Simulation summary

Within SevenNet-l3i5 (machine-learned potential), Ca2CdAs2 in No. 36 is found to have a volume of 25.9 Å³ per atom. When it is measured, the volume is 25.44 Å³/atom (296 K, diffraction).

Nb(110) on MgF2(110) (rutile structure) was studied in r2SCAN+rVV10 (remark: this method failed a lab check: a work of adhesion's change between two substrates), where its work of separation equals 0.83 J/m², its work of adhesion (at most twice the metal's surface energy) equals 0.83 J/m² and its contact angle equals 132 degrees.

Within HSE06, a (010)-oriented surface of SrAg2InGa in No. 44 (t_film = 6.7 Å) (remark: doubtful: it includes the strain energy of another functional's geometry) is found to have a surface energy of 0.76 J/m².

Within HSE06, ZnSc5Nb6O24 in P1 is found to have a calculated band gap of 1.89 eV.

Within r²SCAN, Lu15ScO24 in C2 is found to have an elastic constant (C44) of 85.8 GPa, an elastic constant (C55) of 64.5 GPa, an elastic constant (C66) of 81.0 GPa, an elastic constant (C15) of 0.1 GPa, an elastic constant (C25) of -0.1 GPa and an elastic constant (C35) of -0.3 GPa.

cotunnite-type barium bromide chloride was studied in r2SCAN+rVV10, where its field gradient Vzz (Ba) equals -4.27 ×10²¹ V/m², its field gradient's asymmetry (Ba) equals 0.87, its quadrupole coupling size (Ba) equals 24.4 MHz, its highest NQR line (Ba) equals 13.6 MHz, its field gradient Vzz (Br) equals -4.52 ×10²¹ V/m² and its field gradient's asymmetry (Br) equals 0.11.

ZnInAlTe4 in No. 82 was studied in r2SCAN and r2SCAN+rVV10 (remark: signs depend on the cell's orientation), where its Pockels coefficient (r41) equals 4.85 pm/V, its Pockels coefficient (r63) equals 4.34 pm/V, its Pockels coefficient (r51) equals 0.22 pm/V and its Pockels coefficient (r13) equals 0.14 pm/V.

A Sr substitutional on Zr complexed with a La substitutional on Zr in m-zirconia was studied in r²SCAN (remark: the host may rearrange around La_Zr–Sr_Zr(0); the host may rearrange around La_Zr–Sr_Zr(-1)), where its transition level above valence band (0/-1) equals 0.23 eV.

Within r²SCAN, Zr2V2C3 in C2/m is found to have a states at the Fermi level per eV per atom of its element (Zr 4d) of 0.42, a states at the Fermi level per eV per atom of its element (V 3d) of 0.93 and a states at the Fermi level per eV per atom of its element (C 2p) of 0.10.

Within r²SCAN, BaNi2Ga in No. 166 is found to have a plasma frequency of 3.70 eV, a rms Fermi velocity of 4.83 ×10⁵ m/s, a resistivity times mean free path of 19.0 ×10⁻¹⁶ Ω m², a lowest plasma frequency of 1.79 eV, a highest plasma frequency of 4.35 eV and a resistivity times mean free path along best axis of 14.2 ×10⁻¹⁶ Ω m².

KTl3Br6 in No. 14 was studied in HSE06, where its calculated least direct gap equals 2.28 eV, its calculated band gap with spin-orbit coupling equals 2.21 eV and its calculated least direct gap with spin-orbit coupling equals 2.27 eV.

VMnAl in No. 156 was studied in r²SCAN, where its Neel temperature equals 1830 K, its mean field temperature equals 2700 K and its magnon bandwidth equals 865 meV.

cubic HfO2(110) deposited on tetragonal GeO2(110) was studied in r2SCAN+rVV10, where its work of separation equals 1.51 J/m², its shortest distance across equals 1.74 Å and its interface dipole equals -1.87 eV.

Within r2SCAN+rVV10, InSbSe3 in No. 62 is found to have a mean on site force constant (In) of 108 N/m, a mean on site force constant (Sb) of 99 N/m and a mean on site force constant (Se) of 96 N/m.

Within optB88-vdW, Sc2AuAl3 in No. 25 is found to have a calculated band gap of 0.00 eV.

V2OF5 in No. 1 was studied in r2SCAN+U, where its energy above hull equals 0.0 meV/atom and its density equals 3.51 g/cm³.

Within r²SCAN, La6UO12 in No. 148 is found to have a mean Bader charge (La) of 2.14 e, a mean Bader charge (U) of 2.95 e and a mean Bader charge (O) of -1.31 e.

BaPd in P63/mmc was studied in r²SCAN, where its quadrupole coupling size (Pd) equals 246 MHz and its highest NQR line (Pd) equals 73.9 MHz.

Within LDA, Li substituting for Ta in M-YTaO4 in C2/c (1 in 8) is found to have a net spin moment of the cell of 1.953 μB and a largest spin moment on one atom of 0.619 μB.

Ag2MgSiTe4 in No. 121 was studied in r2SCAN+rVV10, where its mean electron effective mass equals 0.19 electron masses.

LiCaPuO5 in No. 15 was studied in r2SCAN shifted to the HSE06 gap, where its refractive index at 589 nm (along b) equals 2.19, its refractive index at 589 nm (at 53° from c) equals 2.19 and its refractive index at 589 nm (at 29° from a) equals 2.22.

Within r2SCAN with HSE06 band edges, the N self-interstitial in BeGeN2 in No. 122 (chemical potentials set by the host's decomposition products) is found to have a formation energy with Fermi level at valence band top (charge +3) of 3.79 eV, a formation energy with Fermi level at valence band top (charge +2) of 3.66 eV, a formation energy with Fermi level at valence band top (charge +1) of 4.26 eV, a formation energy with Fermi level at valence band top (charge 0) of 6.40 eV and a formation energy with Fermi level at valence band top (charge -1) of 9.31 eV.

Pu2Cl3F in No. 12 was studied in r2SCAN+rVV10, where its nearest neighbours (Pu–F) equals 2.46 Å and its nearest neighbours (Pu–Cl) equals 2.82 Å.

In2Ga2N3Sb in No. 38 was studied in r²SCAN, where its lowest optical phonon at the zone centre (negative if imaginary) equals 61.47 cm⁻¹.